Computed values

Compound, Space group, System, Method, Remark, top zone-centre optical mode [cm⁻¹], lab value
Bi₂O₂Se, I4/mmm, -, PBEsol, without LO-TO splitting, 434, -
TaRhRu₂, P4/mmm, -, r2SCAN, without LO-TO splitting, 216, -
Li₂SiF₆, P3̄m1, -, r2SCAN, without LO-TO splitting, 742, -
In₂AlPSb₂, I4̄m2, -, PET-OMat-S (machine-learned potential), without LO-TO splitting, 313, -
NaBBr₄, Cmcm, -, r²SCAN+rVV10, without LO-TO splitting, 596, -
Ra₂SrHf₃O₉, Fmmm, -, r2SCAN, without LO-TO splitting, 817, -
wurtzite AlAs, P63mc, -, PBE, without LO-TO splitting, 349, "AlAs (zinc blende, F-43m): highest zone-centre phonon = 363 cm⁻¹ (Raman)"
Na₂PdSe₂, Cmc2₁, -, r2SCAN, without LO-TO splitting, 237, -
AlB2-type ScB₂, -, at 3 GPa, r2SCAN, without LO-TO splitting, 774, -
fluorite-type BaF₂, -, at 10 GPa, PBEsol, without LO-TO splitting, 300, "BaF2 (fluorite, Fm-3m) at ambient pressure: highest zone-centre phonon = 240.9 cm⁻¹ (single crystal, 300 K, Raman spectroscopy)"
Ca₂AcAsO₆, R3, -, PBEsol, without LO-TO splitting, 708, -
beta-ZnC₂O₄, -, -, r²SCAN+D4, without LO-TO splitting, 1638, -
TiWC, P3m1, -, PBEsol, without LO-TO splitting, 689, -
half-Heusler TiNiGe, F-43m, -, LDA, without LO-TO splitting, 298, -
Ti₂PtAl, P4/mmm, -, MACE-MPA-0 (machine-learned potential), without LO-TO splitting, 291, -
fluorite-type LuH₂, Fm3̄m, -, PBEsol, without LO-TO splitting, 1207, "highest zone-centre phonon = 1200 cm⁻¹ (powder, Raman spectroscopy)"
Na2O2, P-62m, -, HSE06, without LO-TO splitting, 919, "highest zone-centre phonon = 794 cm⁻¹ (powder, Raman)"
purple plague (AuAl₂), Fm3̄m, "+1.6% biaxial strain in the (110) plane, other dimensions held", PBEsol, without LO-TO splitting, 249, -
NaHF2, R-3m, at 4 GPa, LDA, without LO-TO splitting, 1948, "NaHF2 (R-3m) at ambient pressure: highest zone-centre phonon = 1500 cm⁻¹ (A2u, HF2 asymmetric stretch, broad band, vibrational and neutron spectroscopy)"
WMoCSi, Pmm2, -, SevenNet-0 (machine-learned potential), doubtful: it relaxed to a cell whose proportions differ from the given one's by over 8%; without LO-TO splitting, 571, -
LiC, Immm, +1% biaxial strain in the (001) plane, PBE, without LO-TO splitting, 1876, "unstrained LiC (Immm): highest zone-centre phonon = 1872 cm⁻¹ (powder, Raman at room temperature)"
KTaSiS₅, P1, -, r²SCAN+rVV10, without LO-TO splitting, 571, -
ZrO₂, P4₂/nmc, at 7.5 GPa, PBEsol, without LO-TO splitting, 675, "ZrO2 (tetragonal, P42/nmc) at ambient pressure: highest zone-centre phonon = 648 cm⁻¹ (powder, Raman spectroscopy)"
ordered Mg₀.₅Zn₀.₅Se, R3̄m, -, SevenNet-l3i5 (machine-learned potential), without LO-TO splitting, 232, -
YTiNbO₆, P2₁2₁2₁, -, r2SCAN, without LO-TO splitting, 861, -
Li₂BiInS₄, Imma, -, r2SCAN, without LO-TO splitting, 285, -
wurtzite ZnO, -, +2.25% uniaxial strain along [0001], PBEsol, without LO-TO splitting, 533, "unstrained ZnO (P63mc): highest zone-centre phonon = 551.7 cm⁻¹ (single crystal, 10 K, inelastic neutron scattering)"
BiScMoO₆, Pca2₁, -, r2SCAN, without LO-TO splitting, 913, -
WRu₂Al, Fm3̄m, -, PET-MAD-S 1.6 (machine-learned potential), without LO-TO splitting, 292, -
HfSiC₂, P3m1, -, MACE-MPA-0 (machine-learned potential), doubtful: it relaxed to a cell whose proportions differ from the given one's by over 8%; without LO-TO splitting, 638, -
BeZnS₂, P4̄m2, -, SCAN, without LO-TO splitting, 567, -
Ta₂RuAl₅, P4/mmm, -, MACE-MPA-0 (machine-learned potential), without LO-TO splitting, 356, -